monoclinic CaGe2NbO7 (C2)
functional: r²SCAN
vibrational entropy (50 K): 15 J/(mol K)
vibrational entropy (100 K): 56 J/(mol K)
vibrational entropy (200 K): 142 J/(mol K)
vibrational entropy (298 K): 216 J/(mol K)
vibrational entropy (600 K): 376 J/(mol K)
vibrational entropy (1000 K): 508 J/(mol K)

triclinic V2Ca2O7 (P-1)
functional: r²SCAN
vibrational entropy (50 K): 12 J/(mol K)
vibrational entropy (100 K): 52 J/(mol K)
vibrational entropy (200 K): 140 J/(mol K)
vibrational entropy (298 K): 213 J/(mol K)
vibrational entropy (600 K): 374 J/(mol K)
vibrational entropy (1000 K): 506 J/(mol K)
observed: standard entropy = 220.5 J/(mol K) (298 K)

orthorhombic CrAlCa2O5 (Ima2)
functional: r2SCAN+U
vibrational entropy (50 K): 5.4 J/(mol K)
vibrational entropy (100 K): 28.8 J/(mol K)
vibrational entropy (200 K): 94.5 J/(mol K)
vibrational entropy (298 K): 153.9 J/(mol K)
vibrational entropy (600 K): 287.1 J/(mol K)
vibrational entropy (1000 K): 395.1 J/(mol K)

tetragonal Co2TbB2 (I4/mmm)
functional: r²SCAN
vibrational entropy (50 K): 6.5 J/(mol K)
vibrational entropy (100 K): 26.0 J/(mol K)
vibrational entropy (200 K): 67.0 J/(mol K)
vibrational entropy (298 K): 102.0 J/(mol K)
vibrational entropy (600 K): 177.5 J/(mol K)
vibrational entropy (1000 K): 238.5 J/(mol K)

tetragonal CuNa2KO2 (I4mm)
functional: r²SCAN
vibrational entropy (50 K): 19.8 J/(mol K)
vibrational entropy (100 K): 60.0 J/(mol K)
vibrational entropy (200 K): 129.0 J/(mol K)
vibrational entropy (298 K): 178.8 J/(mol K)
vibrational entropy (600 K): 276.0 J/(mol K)
vibrational entropy (1000 K): 350.4 J/(mol K)

trigonal EuLi2SiO4 (P3_121)
functional: r²SCAN
vibrational entropy (50 K): 8.8 J/(mol K)
vibrational entropy (100 K): 31.2 J/(mol K)
vibrational entropy (200 K): 84.8 J/(mol K)
vibrational entropy (298 K): 134.4 J/(mol K)
vibrational entropy (600 K): 248.0 J/(mol K)
vibrational entropy (1000 K): 343.2 J/(mol K)

Ga2Ca3Ge3O12 garnet
functional: r²SCAN
vibrational entropy (50 K): 12 J/(mol K)
vibrational entropy (100 K): 64 J/(mol K)
vibrational entropy (200 K): 210 J/(mol K)
vibrational entropy (298 K): 342 J/(mol K)
vibrational entropy (600 K): 636 J/(mol K)
vibrational entropy (1000 K): 878 J/(mol K)

monoclinic TiFeO3 (Cc)
functional: r2SCAN+U
vibrational entropy (50 K): 3.0 J/(mol K)
vibrational entropy (100 K): 16.5 J/(mol K)
vibrational entropy (200 K): 54.5 J/(mol K)
vibrational entropy (298 K): 89.0 J/(mol K)
vibrational entropy (600 K): 164.5 J/(mol K)
vibrational entropy (1000 K): 225.5 J/(mol K)
observed: TiFeO3 (R-3): standard entropy = 108.9 J/(mol K) (298.15 K, evaluated compilation)

La2Bi (I4/mmm)
functional: r2SCAN+rVV10
vibrational entropy (50 K): 30.0 J/(mol K)
vibrational entropy (100 K): 70.2 J/(mol K)
vibrational entropy (200 K): 118.8 J/(mol K)
vibrational entropy (298 K): 147.9 J/(mol K)
vibrational entropy (600 K): 200.1 J/(mol K)
vibrational entropy (1000 K): 238.2 J/(mol K)

monoclinic SrO2 (C2/c)
functional: r²SCAN
vibrational entropy (50 K): 5.4 J/(mol K)
vibrational entropy (100 K): 20.1 J/(mol K)
vibrational entropy (200 K): 50.7 J/(mol K)
vibrational entropy (298 K): 74.1 J/(mol K)
vibrational entropy (600 K): 121.2 J/(mol K)
vibrational entropy (1000 K): 157.8 J/(mol K)
observed: SrO2 (I4/mmm): standard entropy = 13 cal/(mol K) (single crystal, 298 K)

triclinic C4H7ON (P-1)
functional: r2SCAN+rVV10
vibrational entropy (50 K): 14 J/(mol K)
vibrational entropy (100 K): 39 J/(mol K)
vibrational entropy (200 K): 81 J/(mol K)
vibrational entropy (298 K): 116 J/(mol K)
vibrational entropy (600 K): 213 J/(mol K)
vibrational entropy (1000 K): 322 J/(mol K)

rock salt PbSe (Fm-3m)
functional: r2SCAN+rVV10
vibrational entropy (50 K): 23.2 J/(mol K)
vibrational entropy (100 K): 50.0 J/(mol K)
vibrational entropy (200 K): 82.2 J/(mol K)
vibrational entropy (298 K): 101.6 J/(mol K)
vibrational entropy (600 K): 136.2 J/(mol K)
vibrational entropy (1000 K): 161.6 J/(mol K)
observed: standard entropy = 102.5 J/(mol K) (298.15 K, evaluated compilation)

cubic NaBrO3 (P2_13)
functional: r²SCAN
vibrational entropy (50 K): 13.0 J/(mol K)
vibrational entropy (100 K): 41.5 J/(mol K)
vibrational entropy (200 K): 90.0 J/(mol K)
vibrational entropy (298 K): 126.5 J/(mol K)
vibrational entropy (600 K): 202.5 J/(mol K)
vibrational entropy (1000 K): 263.0 J/(mol K)
observed: standard entropy = 128.9 J/(mol K) (298 K)

trigonal MoCl3 (P-31c)
functional: r2SCAN+U+rVV10
vibrational entropy (50 K): 14.8 J/(mol K)
vibrational entropy (100 K): 42.4 J/(mol K)
vibrational entropy (200 K): 91.2 J/(mol K)
vibrational entropy (298 K): 126.0 J/(mol K)
vibrational entropy (600 K): 192.8 J/(mol K)
vibrational entropy (1000 K): 242.8 J/(mol K)
observed: MoCl3 (phase not stated): standard entropy = 118.16 J/(mol K)

orthorhombic perovskite VCaO3
functional: r2SCAN+U
vibrational entropy (50 K): 3.0 J/(mol K)
vibrational entropy (100 K): 18.0 J/(mol K)
vibrational entropy (200 K): 57.0 J/(mol K)
vibrational entropy (298 K): 92.0 J/(mol K)
vibrational entropy (600 K): 168.0 J/(mol K)
vibrational entropy (1000 K): 229.0 J/(mol K)

trigonal ZnCuLaP2 (P3m1)
functional: r²SCAN
vibrational entropy (50 K): 16.5 J/(mol K)
vibrational entropy (100 K): 55.0 J/(mol K)
vibrational entropy (200 K): 119.5 J/(mol K)
vibrational entropy (298 K): 164.0 J/(mol K)
vibrational entropy (600 K): 248.0 J/(mol K)
vibrational entropy (1000 K): 311.0 J/(mol K)

orthorhombic UMnO4 (Imma)
functional: r2SCAN+U
vibrational entropy (50 K): 10.8 J/(mol K)
vibrational entropy (100 K): 36.0 J/(mol K)
vibrational entropy (200 K): 90.6 J/(mol K)
vibrational entropy (298 K): 135.6 J/(mol K)
vibrational entropy (600 K): 228.6 J/(mol K)
vibrational entropy (1000 K): 302.4 J/(mol K)

monoclinic As2TeSe2 (C2/m)
functional: r2SCAN+rVV10
vibrational entropy (50 K): 34.5 J/(mol K)
vibrational entropy (100 K): 86.0 J/(mol K)
vibrational entropy (200 K): 159.5 J/(mol K)
vibrational entropy (298 K): 206.5 J/(mol K)
vibrational entropy (600 K): 292.0 J/(mol K)
vibrational entropy (1000 K): 355.0 J/(mol K)

Ac4O2S3F2 (P-3m1)
functional: r²SCAN
vibrational entropy (50 K): 37 J/(mol K)
vibrational entropy (100 K): 114 J/(mol K)
vibrational entropy (200 K): 246 J/(mol K)
vibrational entropy (298 K): 342 J/(mol K)
vibrational entropy (600 K): 525 J/(mol K)
vibrational entropy (1000 K): 662 J/(mol K)

rhombohedral Ru2SrO8 (R-3)
functional: r²SCAN
vibrational entropy (50 K): 41 J/(mol K)
vibrational entropy (100 K): 110 J/(mol K)
vibrational entropy (200 K): 221 J/(mol K)
vibrational entropy (298 K): 300 J/(mol K)
vibrational entropy (600 K): 464 J/(mol K)
vibrational entropy (1000 K): 596 J/(mol K)

ScSbTe3 (Pnma)
functional: r2SCAN+rVV10
vibrational entropy (50 K): 42.0 J/(mol K)
vibrational entropy (100 K): 97.5 J/(mol K)
vibrational entropy (200 K): 172.5 J/(mol K)
vibrational entropy (298 K): 220.0 J/(mol K)
vibrational entropy (600 K): 305.5 J/(mol K)
vibrational entropy (1000 K): 369.0 J/(mol K)

AgCoRhF6 (P312)
functional: r2SCAN+U
vibrational entropy (50 K): 27.9 J/(mol K)
vibrational entropy (100 K): 77.4 J/(mol K)
vibrational entropy (200 K): 167.4 J/(mol K)
vibrational entropy (298 K): 238.5 J/(mol K)
vibrational entropy (600 K): 381.6 J/(mol K)
vibrational entropy (1000 K): 493.2 J/(mol K)

tetragonal PtMn3 (P-4m2)
functional: r²SCAN
vibrational entropy (50 K): 11.2 J/(mol K)
vibrational entropy (100 K): 42.4 J/(mol K)
vibrational entropy (200 K): 96.0 J/(mol K)
vibrational entropy (298 K): 132.4 J/(mol K)
vibrational entropy (600 K): 200.0 J/(mol K)
vibrational entropy (1000 K): 250.4 J/(mol K)

Rb2Te2 (P-62m)
functional: r2SCAN+rVV10
vibrational entropy (50 K): 58.8 J/(mol K)
vibrational entropy (100 K): 115.6 J/(mol K)
vibrational entropy (200 K): 180.8 J/(mol K)
vibrational entropy (298 K): 220.0 J/(mol K)
vibrational entropy (600 K): 289.2 J/(mol K)
vibrational entropy (1000 K): 340.0 J/(mol K)

orthorhombic InTi3O (Cmcm)
functional: r²SCAN
vibrational entropy (50 K): 7.0 J/(mol K)
vibrational entropy (100 K): 31.5 J/(mol K)
vibrational entropy (200 K): 84.0 J/(mol K)
vibrational entropy (298 K): 125.0 J/(mol K)
vibrational entropy (600 K): 205.5 J/(mol K)
vibrational entropy (1000 K): 267.5 J/(mol K)

tetragonal AlGaCaSe4 (P4/nbm)
functional: r2SCAN+rVV10
vibrational entropy (50 K): 30.1 J/(mol K)
vibrational entropy (100 K): 88.2 J/(mol K)
vibrational entropy (200 K): 180.6 J/(mol K)
vibrational entropy (298 K): 243.6 J/(mol K)
vibrational entropy (600 K): 361.2 J/(mol K)
vibrational entropy (1000 K): 449.4 J/(mol K)

MgGaAlTe2Se2 (C2)
functional: r2SCAN+rVV10
vibrational entropy (50 K): 39.2 J/(mol K)
vibrational entropy (100 K): 98.0 J/(mol K)
vibrational entropy (200 K): 189.0 J/(mol K)
vibrational entropy (298 K): 252.0 J/(mol K)
vibrational entropy (600 K): 369.6 J/(mol K)
vibrational entropy (1000 K): 457.8 J/(mol K)

monoclinic Cr2CoAg2S6 (C2/m)
functional: r²SCAN
vibrational entropy (50 K): 42 J/(mol K)
vibrational entropy (100 K): 103 J/(mol K)
vibrational entropy (200 K): 223 J/(mol K)
vibrational entropy (298 K): 315 J/(mol K)
vibrational entropy (600 K): 494 J/(mol K)
vibrational entropy (1000 K): 631 J/(mol K)

hexagonal MgAs2O6 (P6_3/mcm)
functional: r²SCAN
vibrational entropy (50 K): 4.5 J/(mol K)
vibrational entropy (100 K): 22.5 J/(mol K)
vibrational entropy (200 K): 74.7 J/(mol K)
vibrational entropy (298 K): 126.9 J/(mol K)
vibrational entropy (600 K): 252.0 J/(mol K)
vibrational entropy (1000 K): 359.1 J/(mol K)

trigonal Mo3InLiO8 (P3m1)
functional: r2SCAN+U
vibrational entropy (50 K): 8 J/(mol K)
vibrational entropy (100 K): 36 J/(mol K)
vibrational entropy (200 K): 118 J/(mol K)
vibrational entropy (298 K): 199 J/(mol K)
vibrational entropy (600 K): 386 J/(mol K)
vibrational entropy (1000 K): 542 J/(mol K)

Sr2Mn2SnO8 (C2/m)
functional: r2SCAN+U
vibrational entropy (50 K): 13 J/(mol K)
vibrational entropy (100 K): 53 J/(mol K)
vibrational entropy (200 K): 151 J/(mol K)
vibrational entropy (298 K): 239 J/(mol K)
vibrational entropy (600 K): 433 J/(mol K)
vibrational entropy (1000 K): 592 J/(mol K)

matlockite-type LaOCl
functional: r²SCAN
vibrational entropy (50 K): 7.5 J/(mol K)
vibrational entropy (100 K): 27.0 J/(mol K)
vibrational entropy (200 K): 61.8 J/(mol K)
vibrational entropy (298 K): 87.0 J/(mol K)
vibrational entropy (600 K): 135.9 J/(mol K)
vibrational entropy (1000 K): 173.4 J/(mol K)
observed: standard entropy = 82.843 J/(mol K) (298 K)